First-principles data

At the r2SCAN meta-GGA level, Zr3NbN4 (Pm-3m) shows a DOS near EF (about ±0.2 eV) of 0.403 states/eV per atom.
At the DFT (PBEsol) level, Ta2Nb2CN3(010) (C2/m) (4.5 Å thick layer) shows a DOS near EF (about ±0.2 eV) of 0.666 states/eV per atom.
At the DFT-LDA level, CrNbO4 (I-4m2) (biaxially strained by +1% in the (001) plane) shows a DOS near EF (about ±0.2 eV) of 0.115 states/eV per atom, a spin polarization near the Fermi level of 66.88 % and a maximum spin magnetic moment on a single atom of 2.698 μB.
At the DFT (PBE) level, bcc Ir shows a DOS near EF (about ±0.2 eV) of 1.480 states/eV per atom, an average electron speed at the Fermi level of 4.477 10⁵ m/s, a spin polarization near the Fermi level of -22.69 %, a maximum spin magnetic moment on a single atom of 0.576 μB and a total energy with respect to the face-centered cubic phase of 619.8 meV per atom.
According to DFT (PBE), Ru3Ir (P-6m2) has a DOS near EF (about ±0.2 eV) of 0.754 states/eV per atom and an average electron speed at the Fermi level of 6.156 10⁵ m/s.
According to revPBE, Ca2N (R-3m) (biaxially strained by -1.5% in the (0001) plane) has a DOS near EF (about ±0.2 eV) of 0.274 states/eV per atom, an average electron speed at the Fermi level of 5.013 10⁵ m/s, a direction-averaged ωp of 2.788 eV, a bare in-plane plasma frequency ωp,ab of 3.354 eV, a ħω_p,c of 0.914 eV and a bulk resistivity × MFP, directional mean of 32.11 10⁻¹⁶ Ω m². In the lab, unstrained Ca2N (R-3m) shows a plasma energy of 2.78 eV (Drude-Lorentz fit to reflectivity).
At the DFT (PBEsol) level, Al2Ti (Immm) shows a DOS near EF (about ±0.2 eV) of 0.958 states/eV per atom and an average electron speed at the Fermi level of 3.218 10⁵ m/s.
According to DFT (PBE), NbSiAs (P4/nmm) has a DOS near EF (about ±0.2 eV) of 0.209 states/eV per atom.
At the DFT (PBEsol) level, LaIr2 (Fd-3m) shows a DOS near EF (about ±0.2 eV) of 0.577 states/eV per atom, a G_Hill of 73.16 GPa, an aggregate Young's modulus Y (VRH) of 195.2 GPa, a c11 of 271.5 GPa, a c12 of 158.8 GPa and a c44 of 87.18 GPa.
At the WC level, L12 Pt3Sn shows a DOS near EF (about ±0.2 eV) of 0.308 states/eV per atom and an average electron speed at the Fermi level of 3.121 10⁵ m/s.
According to DFT (PBE), Bi2RuAlO6 (P4/mmm) (constrained to the Bi2RuFeO6 lattice) has a DOS near EF (about ±0.2 eV) of 0.405 states/eV per atom.
According to DFT (PBEsol), TiTaW2 (Cmm2) has a DOS near EF (about ±0.2 eV) of 1.108 states/eV per atom, an average electron speed at the Fermi level of 3.699 10⁵ m/s, a G_Hill of 75.51 GPa, an aggregate Young's modulus Y (VRH) of 203.7 GPa, a direction-averaged ωp of 5.970 eV and a bulk resistivity × MFP, directional mean of 6.731 10⁻¹⁶ Ω m².
At the DFT-LDA level, AgCuAl2 (R3m) shows a DOS near EF (about ±0.2 eV) of 0.273 states/eV per atom and an average electron speed at the Fermi level of 9.038 10⁵ m/s.
At the rev-vdW-DF2 level, a sheet of FeI2 shows a DOS near EF (about ±0.2 eV) of 1.105 states/eV per atom, a spin polarization near the Fermi level of -96.80 % and a maximum spin magnetic moment on a single atom of 3.362 μB.
At the DFT (PBEsol) level, Pd (Fm-3m) (at a pressure of 4 GPa) shows a DOS near EF (about ±0.2 eV) of 2.091 states/eV per atom, an average electron speed at the Fermi level of 3.037 10⁵ m/s, a direction-averaged ωp of 7.609 eV and a bulk resistivity × MFP, directional mean of 3.999 10⁻¹⁶ Ω m². Experimentally, Pd (Fm-3m) at ambient pressure has a plasma energy of 6.5 eV (crystalline, Drude range up to 0.16 eV, damping 0.16 eV, optical).
According to DFT (PBEsol), rutile-type RuO2 (+1% strain along [001], no Poisson relaxation) has a DOS near EF (about ±0.2 eV) of 0.562 states/eV per atom, a direction-averaged ωp of 3.564 eV, a bare in-plane plasma frequency ωp,ab of 3.559 eV, a ħω_p,c of 3.572 eV, a bulk resistivity × MFP, directional mean of 12.01 10⁻¹⁶ Ω m² and a basal-plane resistivity scaling figure of merit (ρ0λ) of 12.32 10⁻¹⁶ Ω m². Experiment gives RuO2 (P42/mnm) a plasma energy of 3.16 eV (in the basal plane, for light polarised along a, at 10 K and at room temperature, from optical reflectivity, on a single crystal). Experiment gives unstrained RuO2 (P42/mnm) a plasma energy of 5.22 eV (Drude term of Drude-Lorentz fit, bulk).